DFT results

ScNbCN (P-6m2, No. 187), SL with (m, n) = (2, 2) by r2SCAN meta-GGA → mean atomic volume 11.3 Å^3/atom
Ho₃Cu₄Sn₄ (Immm, No. 71) by r2SCAN meta-GGA → main component V_zz of the EFG tensor at Cu -1.83 ×10²¹ V/m², η_Q(Cu) 0.70, unsigned quadrupole coupling constant (QCC) of Cu 9.74 MHz, highest NQR transition frequency for Cu 5.26 MHz
half-Heusler ScPdBi by r2SCAN meta-GGA → C11 141 GPa, C12 74.3 GPa, C44 47.7 GPa
Gd₂MgGe₂ (P4/mbm, No. 127) by r2SCAN meta-GGA → G 57.8 GPa, Young's modulus 138 GPa, Poisson's ratio σ 0.19, ρ_calc 7.01 g/cm³, B 74.6 GPa, A^U 0.46
Ca₂Cu₃AuSn₄ (P-4m2, No. 115) by r2SCAN meta-GGA → electronic density of states N(E_F) with SO coupling 0.35 per eV per atom
MgZnO₂ (R-3m, No. 166) by r2SCAN meta-GGA → main component V_zz of the EFG tensor at Mg 0.198 ×10²¹ V/m², η_Q(Mg) 0.00, unsigned quadrupole coupling constant (QCC) of Mg 0.952 MHz, highest NQR transition frequency for Mg 0.286 MHz, main component V_zz of the EFG tensor at Zn -0.36 ×10²¹ V/m², η_Q(Zn) 0.00
BaSb₂O₆ (P4/mmm, No. 123), biaxially strained by -2% in the (001) plane by PET-OMAD-S (machine-learned potential) → lowest zone-centre optic mode frequency (negative when imaginary) 107.8 cm⁻¹
Gd3Ta12SbO36 (Cm) by r2SCANh → r2SCANh band gap 3.94 eV
Fe₂AsP (Pmc2₁, No. 26) by r2SCAN meta-GGA → magnetic moment 0.00 μB per atom
NASICON NaTi₂(PO₄)₃ by r2SCAN meta-GGA → energy above the convex hull 0.0 meV per atom, atomization energy per atom 5.82 eV atom⁻¹, ρ_calc 2.93 g/cm³
Cs₂NaAl₃F₁₂ (R-3m, No. 166), valence-band holes by HSE06+SOC (remark: The holes are so heavy that they may hop rather than move in bands, which the calculation assumes) → Seebeck coefficient at 300 K and a carrier concentration of 1e+18 cm⁻³ 829 uV/K, Seebeck coefficient at 300 K and a carrier concentration of 1e+19 cm⁻³ 630 uV/K, Seebeck coefficient at 300 K and a carrier concentration of 1e+20 cm⁻³ 432 uV/K, Seebeck coefficient at 300 K and a carrier concentration of 1e+21 cm⁻³ 232 uV/K
monoclinic ZrO₂, point defect N_O, 4e site (0.05, 0.76, 0.02) by r2SCAN with HSE06 band edges (remark: further charges may be stable) → number of unpaired electrons per defect of charge +3 0.00, number of unpaired electrons per defect of charge +2 1, number of unpaired electrons per defect of charge +1 0.00, number of unpaired electrons per defect of charge -1 0.00
CdHgS2 (Pna21), +1.5% biaxial strain in the (001) plane, other dimensions held by mTASK → electron effective mass m* 0.16 m_0
PtSeS (P3m1, No. 156), valence-band holes by HSE06+SOC → maximum power factor per unit relaxation time (PF/τ) at 300 K 6.8 ×10¹⁰ W/(m K² s), maximum power factor per unit relaxation time (PF/τ) at 600 K 23 ×10¹⁰ W/(m K² s), maximum power factor per unit relaxation time (PF/τ) at 900 K 44 ×10¹⁰ W/(m K² s)
Sc₅Hf₃N₈ (R-3m, No. 166) by r2SCAN meta-GGA → root-mean-square displacement of scandium along the c axis at 298 K 0.054 Å, root mean square atomic displacement (Sc, ⊥ c, 298 K) 0.055 Å, root-mean-square displacement of hafnium along the c axis at 298 K 0.050 Å, root mean square atomic displacement (Hf, ⊥ c, 298 K) 0.049 Å, root-mean-square displacement of nitrogen along the c axis at 298 K 0.059 Å, root mean square atomic displacement (N, ⊥ c, 298 K) 0.059 Å
Li₂Sn(OH)₆ (P2₁/c, No. 14), 300 K by r2SCAN meta-GGA → 50% quantile of the κ_L-weighted phonon frequency distribution 59 cm⁻¹, 90% quantile of the κ_L-weighted phonon frequency distribution 152 cm⁻¹
Sc₃RuSi₃ (Pnma, No. 62) by r2SCAN meta-GGA → free-carrier plasma energy without interband screening 1.91 eV, minimum unscreened plasma energy over polarizations 1.22 eV, ħω of the lowest plasmon 17.81 eV, α_s (opaque sample) 49 %, visible transmittance T_vis at a film thickness of 10 nm 28 %, spectral width of the indefinite-permittivity range 0.00 eV
monoclinic InNbO₄ by r2SCAN meta-GGA → unit-cell parameter a 4.862 Å, unit-cell edge length b 5.804 Å, length of lattice vector c 5.158 Å, ρ_calc 6.201 g/cm³, average nearest-neighbor distance 1.956 Å, lattice parameter β (conventional cell) 91.03 °; vs observed: a = 4.836, b = 5.771, c = 5.144 Å (powder X-ray diffraction, on the paper's own axes)
Ba3GaO5 (I4/mcm) by r2SCAN meta-GGA → resistivity–mean free path product along the worst axis 75.4 ×10⁻¹⁶ Ω m², spin polarisation of the current -100 %
1T-NbS₂ by r2SCAN+D3(BJ) → electronic DOS in a window of about ±0.4 eV centered on the Fermi energy 0.517 states/eV per atom, highest phonon frequency at q = 0 for the cell used in the calculation 402.7 cm⁻¹
TeO2 (C2), at 1.5 GPa by BEEF-vdW → mean atomic volume 16.1 Å^3/atom; vs observed: TeO2 (P41212) at ambient pressure: volume 14.70 Å³/atom (diffraction)
P63/mmc Zr(10-11) on I41/amd ZrSiO4(100) by r2SCAN+rVV10 with HSE06 band edges (remark: this method failed a lab check: a barrier's change between two metals on one substrate) → φ_Bn 1.31 eV, φ_Bp 5.17 eV
Ca2AuSn2 (C2/m) by r2SCAN meta-GGA → g(E_F) 0.29 per eV per atom
ScHfNi₂ (Amm2, No. 38) by r2SCAN meta-GGA → C44 26.2 GPa, C55 51.5 GPa, C66 64.4 GPa
CoPd₂Pt (P4/mmm, No. 123) by r2SCAN meta-GGA → main component V_zz of the EFG tensor at Co -5.27 ×10²¹ V/m², η_Q(Co) 0.00, unsigned quadrupole coupling constant (QCC) of Co 53.5 MHz, highest NQR transition frequency for Co 11.5 MHz, main component V_zz of the EFG tensor at Pd 1.41 ×10²¹ V/m², η_Q(Pd) 0.00
Ag₅Sb (P-62m, No. 189) by r2SCAN meta-GGA → plasma frequency 5.83 eV, rms electron group velocity at E_F 8.59 ×10⁵ m/s, product of electrical resistivity ρ and carrier mean free path λ 13.2 ×10⁻¹⁶ Ω m², smallest intraband plasma frequency 5.48 eV, largest intraband plasma frequency 6.48 eV, ρ × λ (best axis) 11.3 ×10⁻¹⁶ Ω m²
SrCaLa₂Co (P4/mmm, No. 123) by r2SCAN meta-GGA → main component V_zz of the EFG tensor at Sr -0.58 ×10²¹ V/m², η_Q(Sr) 0.00, unsigned quadrupole coupling constant (QCC) of Sr 4.29 MHz, highest NQR transition frequency for Sr 0.715 MHz, main component V_zz of the EFG tensor at Ca -5.58 ×10²¹ V/m², η_Q(Ca) 0.00
CsIn₂Sn₂Br₇ (Imm2, No. 44) by r2SCAN+rVV10 → energy above the convex hull 75 meV per atom, atomization energy per atom 2.92 eV atom⁻¹, ρ_calc 4.35 g/cm³, energy of formation including the spin-orbit interaction -0.962 eV atom⁻¹
Na₃BaSr₂BiSb₂ (Amm2, No. 38) by r2SCAN shifted to the HSE06 gap+SOC → RI (long-wavelength limit) 3.00, high-frequency dielectric constant 9.02, 589 nm refractive index 3.88, Δn (long-wavelength limit) 0.028, refractive-index anisotropy at 589 nm 0.758, direct absorption onset at α = 1 μm⁻¹ 1.33 eV
InRu₂O₆(0001) surface (P-3m1, No. 164), In-terminated, with 3 O beneath by r2SCAN meta-GGA → outward displacement of the outermost In atoms relative to the slab centre 0.11 Å
Nb5AlSn2 (I4/mcm) by r2SCAN meta-GGA (remark: metallic, and in good metals electrons carry most of the heat) → bulk-to-shear modulus ratio 2.03, longitudinal speed of sound 5.78 km/s, shear sound velocity 3.15 km/s, average acoustic velocity 3.52 km/s, Debye temperature θ_D 396 K, κ_min 0.96 W/(m·K); vs observed: Debye temperature 340 K (tetragonal W5Si3-type, ceramic, calorimetric, low-temperature specific heat)
Ca₃Ag₃Sn (C2/m, No. 12) by r2SCAN meta-GGA → plasma frequency 3.25 eV, rms electron group velocity at E_F 4.78 ×10⁵ m/s, product of electrical resistivity ρ and carrier mean free path λ 24.1 ×10⁻¹⁶ Ω m², smallest intraband plasma frequency 2.03 eV, largest intraband plasma frequency 3.90 eV, ρ × λ (best axis) 16.1 ×10⁻¹⁶ Ω m²